Calculated properties

According to r2SCAN, ZnGe(PO$_4$)$_2$ in C2/m, monoclinic has a mean atoms-in-molecules (AIM) basin volume for Zn of 9.7 Å3, a mean atoms-in-molecules (AIM) basin volume for Ge of 5.8 Å3, a mean atoms-in-molecules (AIM) basin volume for P of 2.8 Å3 and a mean atoms-in-molecules (AIM) basin volume for O of 13.4 Å3. Experiment gives InS (orthorhombic, Pnnm) a band gap of 2.11 eV (single crystal, 10 K, optical absorption). At the r²SCAN with spin–orbit coupling level, InS (indium monosulfide) in I4/mmm, tetragonal shows a r²SCAN bandgap including SOC of 0.30 eV. At the r²SCAN+DMFT at 600 K with J = 0.95 eV and a fixed double counting level, Mn$_3$Fe$_2$Si$_3$ in P6$_3$/mcm, hexagonal (j: 0.95, double counting: fixed, kelvin: 600) shows a percentage of magnetic-ion-derived states at the poorer edge of the DMFT gap E$_g$, reported as 0 if E$_g$ is zero or set by a wide band of 0.00 %. According to AM05, Pb4Sn2SeSTe4 in C2 has an atomic volume of 30.7 Å³/atom. At the PBEsol level, a Ca$_2$Zn$_3$In(010) slab in Cm, monoclinic (4.5 Å film) shows a theoretical E$_g$ of 0.00 eV. According to r2SCAN, MnPdAs in P$\bar{6}$2m, hexagonal has a bulk modulus of 119 GPa. According to r²SCAN+U, a ZrVO$_4$(001) slab in I4$_1$/a, tetragonal (top layer 2 O, then ZrV) has a directionally averaged tensile surface stress of 2.9 N/m. At the r²SCAN+rVV10 level, P213 ZrOS(100) on P-3m1 SrMg2Sb2(0001) shows a separation work of 1.63 J/m^2, a closest atomic contact across the interface of 1.93 Å and a dipole potential step across the interface of -1.22 eV. According to r²SCAN+rVV10, CdSnO$_2$(OH)$_2$ in C2/m, monoclinic has a magnetization M of 0.00 μB per atom. According to r²SCAN with the coupling to phonons, Sc$_6$Bi$_5$Te in P$\bar{6}$2m, hexagonal has a r2SCAN Sommerfeld coefficient of 12.89 mJ/(mol K²). At the r²SCAN with spin–orbit coupling level, n-type conduction in K$_4$SrU$_3$O$_{12}$ in Im$\bar{3}$m, cubic (remark: The undoped crystal's own electrons and holes change the coefficient by 10 μV/K or more up to 10¹⁸ per cm³ at 900 K, and the second set's often at heavier doping and lower temperature too. Those values hang on the gap, and on giving electrons and holes the same relaxation time. r2SCAN usually makes a gap too narrow; The electrons are so heavy that they may hop rather than move in bands, which the calculation assumes) shows a thermoelectric power (TEP) at 900 K with doping of 1e+18 per cubic centimetre of -874 μV/K, a thermoelectric power (TEP) at 900 K with doping of 1e+19 per cubic centimetre of -702 μV/K, a thermoelectric power (TEP) at 900 K with doping of 1e+20 per cubic centimetre of -504 μV/K and a thermoelectric power (TEP) at 900 K with doping of 1e+21 per cubic centimetre of -308 μV/K. At the r²SCAN+rVV10 level, GeAsSe in Pnna, orthorhombic (at 300 K) shows a median heat-carrier speed in the least thermally conductive direction of 1.2 km s⁻¹ and a median phonon lifetime (heat-carrying modes, minimum-κ direction) of 49 ps.